{"formula": "tetragonal AlBN₂", "sg": "P4̄m2, tetragonal", "case": "shear strain of +3% between the [001] and [100] directions", "xc": "PET-MAD-S 1.6+D3(BJ) (machine-learned potential)", "energy relative to the unstrained cell [meV/atom]": 5.142, "shear stress [GPa]": 6.871}
{"formula": "monoclinic ordered Hf₀.₅Zr₀.₅Se₂", "sg": "Pc, monoclinic", "case": "in the unit cell of HfVSe₄", "xc": "HSE03", "theoretical smallest direct gap [eV]": 1.031}
{"formula": "orthorhombic NaY₂Zn₈In intermetallic", "sg": "Pmm2, orthorhombic", "case": "ε_[001] = +0.8%, uniaxial", "xc": "LDA", "theoretical band gap [eV]": 0.00}
{"formula": "tetragonal PdPtGa₄ intermetallic", "sg": "P4/mmm, tetragonal", "xc": "r2SCAN", "width of the hyperbolic range of photon energy [eV]": 0.00, "chroma C*": 26, "lightness L*": 86, "redness a*": 2, "yellowness b*": 26, "least plasma energy over polarisations [eV]": 8.29}
{"formula": "orthorhombic Gd₃GaC₃ (gadolinium gallium carbide)", "sg": "Pmma, orthorhombic", "xc": "r2SCAN", "net magnetic moment [μB per atom]": 0.00}
{"formula": "rhombohedral AlInO₃ (aluminum indium oxide)", "sg": "R3̄c, rhombohedral", "case": "in the unit cell of ScInO₃", "xc": "HSE06", "theoretical smallest direct gap [eV]": 2.570}
{"formula": "GaAlPSb", "sg": "P3m1", "case": "(11-20) surface, 6.2 Å film", "xc": "revPBE", "surface ionization energy [eV]": 4.99}
{"formula": "Sr2ZnN2", "sg": "I4/mmm", "measured": "volume = 19.24 Å³/atom (diffraction)", "xc": "PET-OMat-S (machine-learned potential)", "volume [Å³ per atom]": 19.5}
{"formula": "orthorhombic lead(II) sulfate", "sg": "Pmn2₁, orthorhombic", "xc": "r²SCAN+rVV10", "volume [Å³ per atom]": 14.3}
{"formula": "monoclinic Cr3Se4", "sg": "C2/m", "case": "-1% uniaxial strain along [010]", "measured": "unstrained Cr3Se4 (C2/m): ordered moment = 3 μB (for Cr, 4.2 K, Cr II site)", "xc": "MS2", "density of states within about 0.2 eV of the Fermi level [states/eV per atom]": 0.265, "spin polarisation near the Fermi level [%]": 62.79, "largest spin moment on one atom [μB]": 3.462, "energy relative to the unstrained cell [meV/atom]": 0.684, "uniaxial stress, positive in tension [GPa]": -1.069}
{"formula": "antifluorite lithia", "measured": "volume = 8.19 Å³/atom (diffraction)", "xc": "PET-OMat-S (machine-learned potential)", "volume [Å³ per atom]": 8.3}
{"formula": "elpasolite CLLC", "xc": "r2SCAN", "static dielectric constant": 10.0}
{"formula": "rhombohedral ordered Na₀.₅Li₂.₅Sn₂", "sg": "R3m, rhombohedral", "xc": "r2SCAN", "net magnetic moment [μB per atom]": 0.00}
{"formula": "hexagonal SrAuAs (strontium gold arsenide)", "sg": "P6₃/mmc, hexagonal", "case": "(101̄0) biaxial strain, ε = -1.5%", "xc": "PBE", "theoretical band gap [eV]": 0.00}
{"formula": "monoclinic Fe₇N (iron nitride)", "sg": "C2/m, monoclinic", "xc": "r2SCAN", "largest atomic moment [μB]": 2.91, "magnetisation [T]": 2.42, "size of the spin polarisation at Fermi level [%]": 23, "lead of parallel spins over the best other order [meV per magnetic atom]": 111}
{"formula": "monoclinic LiCs₂PS₄", "sg": "C2/c, monoclinic", "xc": "DD-r²SCANH with spin-orbit coupling", "excess of the least direct gap over the band gap by DD-r2SCANH [eV]": 0.00}
{"formula": "monoclinic Ca₃Zn₂Ga₂ intermetallic", "sg": "C2/m, monoclinic", "xc": "r²SCAN+rVV10, from the Fermi surface", "mean plasma frequency [eV]": 2.67}
{"formula": "hexagonal Sc₂Mn₃Ir intermetallic", "sg": "P6₃/mmc, hexagonal", "xc": "r2SCAN", "density [g/cm³]": 7.53, "energy above competing phases [meV/atom]": 18, "cohesive energy [eV/atom]": 4.60, "states at Fermi level [per eV per atom]": 0.70}
{"formula": "3R-molybdenum disulphide", "case": "atomically thin sheet, 5 monolayers", "xc": "PET-OMat-S+D3(BJ) (machine-learned potential)", "cleavage energy [J/m²]": 0.51}
{"formula": "La3CuZn2Sn3", "sg": "P-62m", "xc": "r2SCAN", "volume [Å³ per atom]": 26.1}
{"formula": "TiPS3", "sg": "R-3", "case": "sheet, 1 layer", "xc": "LDA", "remark": "doubtful: it includes the strain energy of another functional's geometry", "cleavage energy [J/m²]": 0.33}
{"formula": "cubic BAs", "sg": "F-43m", "case": "-2.25% uniaxial strain along [110]", "measured": "unstrained BAs (F-43m): band gap = 1.8 eV (approximate value)", "xc": "PBEsol", "theoretical band gap [eV]": 0.82}
{"formula": "rhombohedral dibarium nitride", "sg": "R3̄m, rhombohedral", "case": "(0001) biaxial strain, ε∥ = +3%, ε⊥ = 0", "xc": "rVV10", "density of states within about 0.2 eV of the Fermi level [states/eV per atom]": 0.616, "mean Fermi velocity [10⁵ m/s]": 2.790}
{"formula": "trigonal barium cadmium niobate", "sg": "P3̄m1, trigonal", "xc": "r2SCAN", "volume [Å³ per atom]": 14.6}
{"formula": "tetragonal U₂BeC₂ (uranium beryllium carbide)", "sg": "I4/mmm, tetragonal", "xc": "r2SCAN", "theoretical band gap [eV]": 0.00}
{"formula": "rhombohedral SbGaSe₂Te", "sg": "R3m, rhombohedral", "case": "atomically thin sheet, 1-layer", "xc": "optB88-vdW", "remark": "doubtful: it includes the strain energy of another functional's geometry", "cleavage energy [J/m²]": 0.38}
{"formula": "B1 zirconium monocarbide", "measured": "volume = 12.98 Å³/atom (298 K, diffraction)", "xc": "SCAN", "volume [Å³ per atom]": 13.0}
{"formula": "tetragonal InBP₂", "sg": "P4̄m2, tetragonal", "xc": "PBEsol", "shear modulus (Hill average) [GPa]": 51.98, "Young's modulus (Hill average) [GPa]": 133.0, "highest zone-centre vibration of the computed cell [cm⁻¹]": 634.5, "Poisson's ratio (Hill average)": 0.279, "longitudinal speed of sound in a polycrystal [km/s]": 6.176, "transverse speed of sound in a polycrystal [km/s]": 3.419}
{"formula": "cubic WFe₄Al₃ intermetallic", "sg": "Im3̄m, cubic", "case": "compare: mixture", "xc": "PBEsol", "volume in PBEsol [Å³ per atom]": 11.73, "formation energy in PBEsol [eV per atom]": -0.328, "largest moment on an atom in PBEsol [μB]": 0.00}
{"formula": "hexagonal NiSe", "sg": "P63/mmc", "xc": "LDA", "density of states within about 0.2 eV of the Fermi level [states/eV per atom]": 0.603, "mean Fermi velocity [10⁵ m/s]": 4.339}
{"formula": "tetragonal BeAl₂SnAs₄ (beryllium aluminum tin arsenide)", "sg": "I4̄, tetragonal", "xc": "HSE06", "theoretical least direct gap [eV]": 1.88}
{"formula": "Th5Sn3", "sg": "P63/mcm", "xc": "PET-OMat-S (machine-learned potential)", "lowest optical phonon at the zone centre (negative if imaginary) [cm⁻¹]": 37.16}